Simulation summary

| formula | space group | system | theory | volume [A^3/atom] | experiment |
|---|---|---|---|---|---|
| CsMgAlF6 | Imma | - | DFT (r2SCAN) | 14.1 | - |
| TaCo2B2 | I4/mmm | (110) in-plane biaxial strain of -2.25% | HSE03 | 9.1 | - |
| Zr2PdPtCu2In2 | P-4m2 | - | hybrid DFT (HSE06) | 17.2 | - |
| ZrHf2Se4Te2 | P3m1 | - | r²SCAN+rVV10+SOC | 27.1 | - |
| Sr2Ni3N2 | Cmce | - | DFT (r2SCAN) | 17.3 | - |
| SrMo2O4 | Pmmn | - | DFT (r2SCAN) | 12.5 | - |
| BaZrF6 | Cmme | (001) in-plane biaxial strain of +1.5% | mBEEF | 15.5 | unstrained BaZrF6 (Cmme): volume 15.02 Å³/atom (293 K, diffraction) |
| WC2 | R-3m | - | DFT-PBEsol | 8.4 | - |
| MgGa6Sn2 | C2/m | - | DFT (r2SCAN) | 20.4 | - |
| Sc2PbTe | R-3m | - | r²SCAN+rVV10 | 25.9 | - |
| MgTl2SiTe4 | I-42m | +3% uniaxial strain along [100] | hybrid DFT (HSE06) | 32.8 | - |
| Sn2TaSe6 | C2/m | - | r²SCAN+rVV10 | 25.9 | - |
| Ti3TaN | Pm-3m | - | MS0 | 14.4 | - |
| M-type LuTaO4 | C2/c | +2% biaxial strain in the (100) plane | hybrid DFT (HSE06) | 12.3 | unstrained LuTaO4 (P2/c): volume 11.92 Å³/atom (diffraction) |
| Zr3Pt2NiGa3 | P-62m | - | DFT (r2SCAN) | 16.9 | - |
| LiErW2O8 | P2/c | - | DFT (r2SCAN) | 12.0 | - |
| V4CrPt5 | P4/mmm | - | DFT (r2SCAN) | 14.2 | - |
| Pd2PtGa | P4/mmm | - | DFT (r2SCAN) | 14.7 | - |
| KBa2PO | P4/mmm | - | BLYP+D3 | 29.4 | - |
| Ba6Pt2NBr3 | C2/m | - | r²SCAN+rVV10 | 33.0 | - |
| AgTaS2 | P63/mmc | - | r²SCAN+rVV10 | 18.7 | - |
| Fe2O3 | Cmc21 | - | r²SCAN+U | 15.9 | Fe2O3 (R-3c): volume 10.04 Å³/atom (diffraction) |
| CaPdN | P4/mmm | - | rev-vdW-DF2 | 16.2 | - |
| Hf3Ru2Ag | P4/mmm | - | DFT (r2SCAN) | 17.8 | - |